Calculated properties

| compound | space group | case | method | calculated E_gap [eV] | experiment |
|---|---|---|---|---|---|
| W5SiN6 | P3m1 | - | DFT-HSE06 | 0.00 | - |
| Ba2SrO3 | Immm | +3% uniaxial strain along [010] | TASK | 3.85 | - |
| BiGaSe3 | Ama2 | - | DFT-HSE06 | 1.90 | - |
| MoWS3Se | R3m | - | r2SCAN+D3(BJ) | 0.98 | - |
| NbPt2 | Immm | +3% uniaxial strain along [010], other dimensions held | HISS | 0.00 | - |
| monoclinic ZnAs2 | - | on the r2SCAN structure | DD-RSH-CAM with spin-orbit coupling | 0.91 | band gap = 0.92 eV |
| CsCdInTe3 | C2/c | on the r2SCAN+rVV10 structure | r2SCAN0 | 3.00 | band gap = 1.78 eV (direct) |
| Sr2CdAs2 | Cmc21 | - | TASK | 1.64 | - |
| Eu4As2O | I4/mmm | - | r2SCAN+rVV10 | 0.00 | - |
| Ta5CrMn6 | Immm | - | DFT (LDA) | 0.00 | - |
| Cs2LiInCl6 | Fm-3m | on the lattice of Cs2LiFeCl6 | GW (G₀W₀@r2SCAN) | 5.68 | - |
| BiAuCl6 | P-1 | - | r2SCAN+rVV10 | 1.87 | - |
| Nb3In | Pm-3n | +1.5% uniaxial strain along [110] | DFT-HSE06 | 0.00 | unstrained Nb3In (Pm-3n): band gap = 0 eV (a metal, no gap) |
| Fe2Ni6Au | C2/m | - | DFT-r2SCAN | 0.00 | - |
| Mg5ZnSTe5 | P3m1 | - | DFT-HSE06 | 2.41 | - |
| Y16TaMo15O48 | P-1 | - | DFT-HSE06 | 1.20 | - |
| BN | Fmm2 | - | an optimally tuned hybrid | 5.66 | BN (phase not stated): band gap = 6.4 eV (300 K, indirect) |
| Rb3Ta3W13S32 | P-6 | - | DFT-HSE06 | 2.22 | - |
| CrNi3Pd | P-1 | - | DFT-r2SCAN | 0.00 | - |
| Ba3Y4O9 | R32 | - | DFT-r2SCAN | 3.88 | Ba3Y4O9 (R3): band gap = 5.59 eV (powder, diffuse reflectance) |
| Na2C2O4N8·3H2O | C2 | - | DFT-r2SCAN | 1.80 | - |
| LiGdHg7Cd7Te8Se8 | P1 | - | DFT-HSE06 | 0.84 | - |
| Sr3ZnPtO6 | R-3c | - | GW (G₀W₀@r2SCAN) | 4.70 | - |
| Zr2MoPt | P4/mmm | - | DFT-r2SCAN | 0.00 | - |
| Ba2ThO4 | Pbam | - | DFT-HSE06 | 4.54 | - |
| ordered Mg0.5Zn0.5O | I41/amd | -2.4% uniaxial strain along [001] | DFT-HSE06 | 3.94 | Mg0.5Zn0.5O (alloy, P63mc): band gap = 4.5 eV (film) |
| InBAsSb | P4/mmm | - | SCAN | 0.00 | - |
| La2Fe2Al2C | C2/m | +1.6% biaxial strain in the (001) plane, other dimensions held | DFT-HSE06 | 0.00 | - |
| In2Ga2N3As | R3m | - | DFT-HSE06 | 0.00 | - |
| Mg2RuH6 | Fm-3m | - | DFT-r2SCAN | 3.51 | - |
| LaAuO2 | R-3m | - | DFT-HSE06 | 3.76 | - |
| MgHf2Ni4Al | P-3m1 | +0.5% biaxial strain in the (10-10) plane | DFT-PBEsol | 0.00 | - |